NaCl-type tin selenide
functional: LDA
average volume per atom: 25.7 Å^3/atom
observed: volume 27.27 Å³/atom (diffraction)

Sr$_{2}$OI$_{2}$ (space group Ibam)
functional: r²SCAN+rVV10
average volume per atom: 31.3 Å^3/atom
observed: volume 31.09 Å³/atom (173 K, diffraction)